Computed values

B1 GaN | r2SCAN meta-GGA | cell volume per atom: 9 A^3/atom; vs expt.: GaN (P63mc): volume = 11.52 Å³/atom (diffraction)